Computed values

Compound & Symmetry & Case & Theory & Remark & Valence band maximum below the vacuum level [eV] & experimental value \\
\hline
GaLuO$_3$(001) slab & C2/m & 17.9 Å thick & DFT-PBEsol & - & 6.42 & - \\
S$_4$SnZr & P2/m & two-dimensional crystal, 1 monolayer & r²SCAN+rVV10 & - & 6.91 & - \\
zinc-blende GaP(110) slab & F$\bar{4}$3m & 7.7 Å thick & DFT-PBEsol & - & 5.35 & surface ionisation energy 6.01 eV ((110) face) \\
ordered Cd$_{0.8}$Hg$_{0.2}$Te(100) slab & Imm2 & 4.6 Å thick & DFT (r2SCAN) & - & 5.49 & - \\
2H-Te$_2$W & P6$_3$/mmc & two-dimensional crystal, 1 monolayer & DFT (r2SCAN) & - & 4.81 & - \\
PbSSeSn(11$\bar{2}$0) slab & R3m & 4.3 Å thick & DFT-PBE & - & 4.71 & - \\
CuN$_2$P(01$\bar{1}$2) slab & R$\bar{3}$m & - & DFT (r2SCAN) & - & 4.94 & - \\
HfS$_6$Sn$_2$ & - & two-dimensional crystal & HSE03 & - & 7.17 & - \\
TlBiSe2 & R-3m & (11-20) surface, 4.3 Å film & HSE03 & - & 5.30 & - \\
PbCdTe2 & R-3m & (11-20) surface, 4.4 Å film & DFT-PBEsol & - & 4.93 & - \\
HfO$_6$SnSr$_2$(100) slab & I4/m & 11.5 Å thick & DFT-PBE & - & 5.99 & - \\
pyrite-type PtP2 & Pa-3 & (001) surface, 11.4 Å film & hybrid DFT (HSE06) & doubtful: the step to a band edge, which was taken from another method's bands, may not hold here & 5.71 & - \\
InGaAlN3 & P21 & (001) surface, 9.8 Å film & PBEsol+D3(BJ) & - & 6.11 & - \\
Na2HgO2 & I4/mmm & (110) surface, 9.8 Å film & DFT-PBE & - & 4.79 & - \\
O$_2$PbZn & P4mm & two-dimensional crystal, 4 layers thick & DFT (r2SCAN) & doubtful & 4.27 & - \\
orthorhombic GeSe & - & two-dimensional crystal, 2 layers thick & DFT (r2SCAN) & - & 4.70 & GeSe (orthorhombic (GeS-type, Pnma)): surface ionisation energy 5.47 eV (photoemission) \\
BP & - & two-dimensional crystal & DFT-PBE & - & 5.13 & - \\
Pb3Sn2S2Se3 & R-3m & (11-20) surface, 4.3 Å film & DFT-PBEsol & - & 4.82 & - \\
Hf$_2$SSe$_2$Te & Pm & two-dimensional crystal, 1 monolayer & r²SCAN+D3(BJ) & - & 5.23 & - \\
As$_2$BeGe(11$\bar{2}$0) slab & P3m1 & 9.5 Å thick & DFT-PBEsol & - & 5.14 & - \\
ordered Sc$_{0.5}$In$_{0.5}$N(110) slab & P4/mmm & 11.5 Å thick & r²SCAN+D3(BJ)-ATM & - & 3.84 & - \\
Ge-I(111) slab & - & 16.4 Å slab, dangling bonds saturated with H & PBE+D3(BJ) & - & 4.38 & - \\
K$_2$O$_9$Si$_4$(0001) slab & P$\bar{3}$ & - & r²SCAN+rVV10 & - & 5.41 & - \\
HfZrSe4 & P21/m & (010) surface, 4.0 Å film & DFT-PBE & - & 5.98 & - \\